Simulation summary

We ran HSE06@PBE on CdHgZnTe$_3$ in P3m1 and found that its calculated lowest direct band-gap energy E$_{dir}$ is 0.950 eV.
We ran PBEsol on Ti$_2$RuC in P6$_3$/mmc and found that its wavenumber of the lowest-lying optical phonon at the Brillouin zone centre (negative if imaginary) is 52.70 cm⁻¹.
When TiInB in R$\bar{3}$m is calculated with r2SCAN, the density ρ is 6.60 g/cm^3, the ΔE vs. competing phases is 93 meV per atom, the cohesive energy per atom is 5.02 eV atom⁻¹ and the density of states at the Fermi energy is 0.50 per eV per atom.
When Tl2PdCl4 in P4/mmm is calculated with r2SCAN+rVV10, the density ρ is 5.26 g/cm^3, the ΔE vs. competing phases is 11 meV per atom and the cohesive energy per atom is 3.07 eV atom⁻¹.
We ran isotropic Eliashberg theory in PBEsol on Nb$_2$ReRu in Fm$\bar{3}$m and found that its isotropic Migdal–Eliashberg critical temperature is 11.4 K.
When LaCr$_3$O$_6$ in R3 is calculated with PBE, the calculated smallest valence-to-conduction band separation at the same k-point is 1.53 eV.
When LiZnN (lithium zinc nitride) in F$\bar{4}$3m (+1.5% (111) biaxial strain) is calculated with LDA, the atomic volume is 9.4 Å³ per atom. When unstrained LiZnN (F-43m) is measured, the volume is 9.67 Å³/atom (diffraction).
When L12 Pd$_3$Pb is calculated with LDA (remark: doubtful: the average over energy may be far from the value at the Fermi level itself, and can even change the other way), the electronic DOS in a window of about ±0.2 eV centered on the Fermi energy is 0.310 states/eV per atom.
We ran PET-OMAD-S (machine-learned potential) on rock salt magnesium selenide and found that its atomic volume is 20.2 Å³ per atom.
When MgZnO2 in R3m (+1.5% biaxial strain in the (0001) plane) is calculated with PBEsol, the B$_0$ is 122 GPa.
We ran r2SCAN on RbZnBe$_3$F$_9$ in P$\bar{6}$c2 and found that its magnetic moment per atom is 0.00 Bohr magnetons per atom.
When NaNGeO in R3m is calculated with MACE-MPA-0 (machine-learned potential), the wavenumber of the lowest-lying optical phonon at the Brillouin zone centre (negative if imaginary) is 65.13 cm⁻¹.
We ran PBEsol on body-centered cubic molybdenum (+4.5% shear, axes [001] and [110]) and found that its electron-phonon resistivity at 300 K is 5.3 micro-ohm cm. Experiment gives unstrained Mo (Im-3m) a resistivity of 5.2 μΩ cm (293 K).
We ran PBEsol on delafossite CuGaO2 in R-3m and found that its atomic volume is 10.9 Å³ per atom. Experimentally, it has a volume of 11.32 Å³/atom (diffraction).
We ran EAM (force field) on NiCuAl$_3$ in P3m1 and found that its G$_{VRH}$ is 10.75 GPa, its Hill-averaged Young's modulus is 30.99 GPa, its elastic constant C$_{11}$ is 104.9 GPa, its elastic constant C$_{12}$ is 98.54 GPa, its elastic constant C$_{13}$ is 64.29 GPa and its elastic constant C$_{33}$ is 125.6 GPa.
When LiBePS$_4$ in I$\bar{4}$ is calculated with r2SCAN+rVV10, the density ρ is 2.21 g/cm^3, the ΔE vs. competing phases is 4 meV per atom and the cohesive energy per atom is 3.90 eV atom⁻¹.
When Cu2GeSe3 in P3 is calculated with PBE, the formation energy is -0.18 eV atom⁻¹. Measurements on Cu2GeSe3 (Cc) find a formation enthalpy of -173.9 kJ/mol (powder, 298 K, EMF with a solid Cu+ electrolyte).
We ran r2SCAN on KLiBr$_2$ in Cmc2$_1$ and found that its static k value is 6.0.
We ran PBEsol0 on coloradoite (mercuric telluride) (at 4 GPa) and found that its calculated E$_{gap}$ is 0.36 eV. In the lab, HgTe (zincblende, F-43m) at ambient pressure shows a band gap of 0.0 eV (298 K, zero-gap, direct).
We ran PBEsol on Ti$_2$InGe in P6$_3$/mmc and found that its B$_0$ is 95 GPa.
When K4IBr2Cl in I4/mmm is calculated with PBEsol (remark: doubtful: the cell and its end members may not have kept one structure), the ΔE$_{mix}$ vs. Im$\bar{3}$m K$_4$Br$_3$Cl and Im$\bar{3}$m K$_4$I$_3$Cl is 11.15 meV per atom.
We ran r2SCAN on alpha-As2Te3 in C2/m and found that its m$_e$* is 0.19 m_e. As measured, As2Te3 (C2/m) has an electron mass of 0.36 m_e (300 K).
When CdCl2 in R-3m (+2% uniaxial strain along [11-20]) is calculated with PBE+D3(BJ), the static k value is 7.1.
When CsLiCl$_2$ in P4/nmm is calculated with r2SCAN+rVV10, the magnetic moment per atom is 0.00 Bohr magnetons per atom.